{"compound": "C54 TiGe2", "space_group": "Fddd", "system": "(1 0 0) slab, 7.4 Å slab", "method": "DFT (LDA)", "work function Φ [eV]": 4.28}
{"compound": "HfVO4", "space_group": "P2_1", "method": "PBE+U", "remark": "doubtful", "calculated widest band gap in the vicinity of the Fermi level [eV]": 1.301}
{"compound": "Pd3In", "space_group": "Pm-3m", "method": "DFT (PBE)", "calculated band gap [eV]": 0.00}
{"compound": "ThSb2", "space_group": "P4/nmm", "method": "DFT (LDA)", "volume [A^3/atom]": 28.1, "measured": "volume 28.97 Å³/atom (diffraction)"}
{"compound": "MoNi6Rh2", "space_group": "Immm", "method": "DFT (PBE)", "enthalpy of formation [eV atom⁻¹]": -0.05}
{"compound": "ScHBr", "space_group": "R-3m", "method": "r²SCAN+rVV10", "volume [A^3/atom]": 17.0}
{"compound": "bcc Mo", "system": "at 5 GPa", "method": "WC", "electronic density of states near the Fermi level (within about 0.2 eV) [states/eV per atom]": 0.618, "average band velocity magnitude at EF [10⁵ m/s]": 8.110, "polarization-averaged intraband plasma energy [eV]": 9.049, "orientationally averaged ρλ figure of merit [10⁻¹⁶ Ω m²]": 5.696, "measured": "Mo (Im-3m): product of resistivity and mean free path 7.7 10⁻¹⁶ Ω m² (film, 295 K, by Fuchs' model, Fuchs-Sondheimer fit of resistivity against thickness); Mo (Im-3m) at ambient pressure: plasma energy 7.2 eV (295 K, Drude fit)"}
{"compound": "Li7Mn2AgBi4", "space_group": "Cm", "method": "r²SCAN+rVV10", "ρ [g cm⁻³]": 6.37, "atomization energy per atom [eV atom⁻¹]": 2.64}